Calculated properties

formula; space group; system; expt.; functional; remark; result
C10H24CoN2O16S2; P-1, No. 2; -; -; r2SCAN+U+rVV10; -; formation enthalpy -0.79 eV atom⁻¹
Ni3Pt4Cr; I4/mmm, No. 139; -; -; DFT (r2SCAN); doubtful; bulk modulus B_0 223 GPa
Al5P2AsSb2; Imm2; at 1.5 GPa; -; DFT (PBEsol); -; CBM effective mass 0.24 mₑ
Pd5LuGe2; Immm, No. 71; -; -; DFT (PBEsol); -; "calculated density 10.77 g/cm^3; average nearest-neighbor distance ⟨d_NN⟩ 2.494 angstrom; lattice parameter along the a axis 3.698 angstrom; b-axis length 7.174 angstrom; c-axis lattice parameter 9.909 angstrom; ⟨d_NN⟩ (Lu site, 20-fold coordination) 3.378 angstrom"
Np3HgRb3S8; C2/m, No. 12; -; -; r2SCAN+rVV10; -; "Hg 5d contribution to N(E_F) in states per eV per Hg atom 0.010; Np 6d contribution to N(E_F) in states per eV per Np atom 0.062; Np 5f contribution to N(E_F) in states per eV per Np atom 1.24; S 3p contribution to N(E_F) in states per eV per S atom 0.062"
Pt4WMoSi6; Pm, No. 6; -2% biaxial strain in the (001) plane; -; DFT (r2SCAN); -; volume per atom 14.4 Å^3/atom
InLuFr2I6; Fm-3m, No. 225; -; -; DFT-LDA; doubtful: it includes the strain energy of another functional's geometry; formation enthalpy -1.48 eV atom⁻¹
Bi2HgRb4; R-3m, No. 166; -; -; r2SCAN+rVV10; -; "m* of holes parallel to the (001) plane 2.0 mₑ; hole effective mass along [001] 14 mₑ"
wurtzite ZnS; P63mc, No. 186; -; "density = 4.09 g/cm³ (wurtzite 2H, X-ray density); ZnS (zincblende, F-43m): cohesive energy = 3.11 eV per atom"; DFT (r2SCAN); -; "calculated density 4.13 g/cm^3; formation energy ΔE_cp relative to the most competing phases -597 meV atom⁻¹; E_coh per atom 3.19 eV atom⁻¹"
WSc3O6; R3, No. 146; -; -; r2SCAN+U; -; magnetic moment per atom 0.00 Bohr magnetons per atom
xenotime ErPO4; -; -; volume = 11.73 Å³/atom (diffraction); DFT (r2SCAN); -; volume per atom 11.6 Å^3/atom
MnZnTeO6; P-31c, No. 163; at 600 K; -; r2SCAN+U; -; "κ_L ∥ a (within one 100 nm grain) 3.7 W m⁻¹ K⁻¹; κ_L along b in a single 100 nm grain 3.7 W m⁻¹ K⁻¹; lattice contribution to the thermal conductivity along c within one grain of size 100 nm 2.2 W m⁻¹ K⁻¹"